DFT results

At the r²SCAN level, Cu₃As (No. 194) shows a volume of 13 Å³ per atom. Experiment gives Cu3As (P-3c1) a volume of 13.48 Å³/atom (diffraction).
According to r²SCAN, BaMgCO3F2 (P63/m) has an electron effective mass of 1.39 electron masses.
According to r²SCAN, Eu₂NH (No. 166) has a computed whole band gap of the insulating spin of 2.54 eV.
According to r2SCAN + spin-orbit coupling, electrons in BeZnSi2P4 (I-4) has a Seebeck coefficient at 900 K (doping 1e+18 per cm³) of -657 μV/K, a Seebeck coefficient at 900 K (doping 1e+19 per cm³) of -460 μV/K, a Seebeck coefficient at 900 K (doping 1e+20 per cm³) of -266 μV/K and a Seebeck coefficient at 900 K (doping 1e+21 per cm³) of -107 μV/K.
At the PBEsol level, Pd₆Ge₂S (No. 189) shows a density of states within about 0.2 eV of the Fermi level of 0.332 states/eV per atom.
At the HSEsol level, PrFe₄P₁₂ (No. 204) (remark: 4f moments left out) shows a spin moment of Fe of 0.08 μB.
At the HSE06 level, Li₂MnGeSe₄ (No. 121) shows a volume of 24 Å³ per atom.
At the r²SCAN level, recoil-free γ-ray resonance absorption by osmium-189 in Na₂Tl₃OsO₆ (No. 12) shows an isomer shift against a source of ¹⁸⁹Ir (Os) of -1.46 mm/s.